DFT (r2SCAN) gives tetragonal ZnCoTi2 [P4/mmm, tetragonal] a magnetic moment of 0.00 μ_B/atom.
DFT (r2SCAN) predicts that rhombohedral CuNi2Sr [R-3m, rhombohedral] has a magnetic moment of 0.07 μ_B/atom.
hybrid DFT (HSE06) gives tetragonal AlZnCo2Ir2Ti2 [P-4m2, tetragonal] (remark: doubtful) a magnetic moment of 0.12 μ_B/atom.
DFT (r2SCAN) gives hexagonal AlMnLa3S7 [P63, hexagonal] a magnetic moment of 0.00 μ_B/atom.
DFT (r2SCAN) predicts that trigonal CsFr2H3 [P-3m1, trigonal] has a magnetic moment of 0.00 μ_B/atom.
HSEsol predicts that trigonal BiCr2Te6 [P-31m, trigonal] has a magnetic moment of 0.52 μ_B/atom.
DFT (r2SCAN) gives rhombohedral NaO8 [R-3m, rhombohedral] a magnetic moment of 0.33 μ_B/atom.
PBEsol+SOC gives tetragonal PrSCl [P4/nmm, tetragonal] (strained +1.2% in shear between [110] and [001]) a magnetic moment of 0.65 μ_B/atom.
DFT (r2SCAN) gives triclinic GaAgSi2AsP3 [P1, triclinic] a magnetic moment of 0.00 μ_B/atom.
vdW-DF-cx predicts that rhombohedral MoTe3S8 [R-3m, rhombohedral] has a magnetic moment of 0.00 μ_B/atom.
r²SCAN+U predicts that Mn2VO6 [P42/mnm] has a magnetic moment of 0.78 μ_B/atom.
DFT (r2SCAN) gives trigonal V2CaRb4Cs2O8Te [P-3m1, trigonal] a magnetic moment of 0.00 μ_B/atom.
DFT (r2SCAN) gives orthorhombic In2La3Ca [Pmma, orthorhombic] a magnetic moment of 0.16 μ_B/atom.
DFT-PBEsol gives NiPt [Pmma] (at 3 GPa) a magnetic moment of 0.49 μ_B/atom. Experiment gives Ni0.5Pt0.5 (alloy, Fm-3m) at ambient pressure a saturation moment per atom of 0.22 μB (average moment per atom).
LAK predicts that 1T-MnO2 [P-3m1] has a magnetic moment of 1.00 μ_B/atom.
r²SCAN+rVV10 predicts that tetragonal SnZn2S2Cl4 [P42/nmc, tetragonal] has a magnetic moment of 0.00 μ_B/atom.
hybrid DFT (HSE06) gives tetragonal Ca4H6O [P42/nmc, tetragonal] a magnetic moment of 0.00 μ_B/atom.
DFT (r2SCAN) predicts that CrRh2Te4 [C2/m] (-1% biaxial strain in the (100) plane) has a magnetic moment of 0.55 μ_B/atom.
DFT (r2SCAN) gives Ti8Mo9Al47 [Pmmm] (remark: the magnetic order is undecided) a magnetic moment of 0.03 μ_B/atom.
DFT (r2SCAN) predicts that mu-Fe7W6 has a magnetic moment of 1.15 μ_B/atom.
DFT (r2SCAN) gives Ti3Ta2B6 [Cmmm] a magnetic moment of 0.00 μ_B/atom.
DFT (r2SCAN) predicts that monoclinic ZrPtCu2O5 [C2, monoclinic] has a magnetic moment of 0.00 μ_B/atom.
HSE06+D3 gives CdTe [Pnnm] a magnetic moment of 0.00 μ_B/atom.
r²SCAN+U predicts that Sc11CrW12O48 [P2/m] has a magnetic moment of 0.00 μ_B/atom.